Simulation summary

compound  space group  functional  volume [Å^3/atom]  observed
tetragonal YC2  I4/mmm  PET-MAD-S 1.6 (machine-learned potential)  14.0  volume 13.95 Å³/atom (diffraction)
InAlPSb  Pmm2, orthorhombic  LDA  26.2  -
W₅O₂N₆  P6₃mc, hexagonal  HSE06  11.2  -
BaHfAs₂O₈  P-3, trigonal  r²SCAN  15.5  -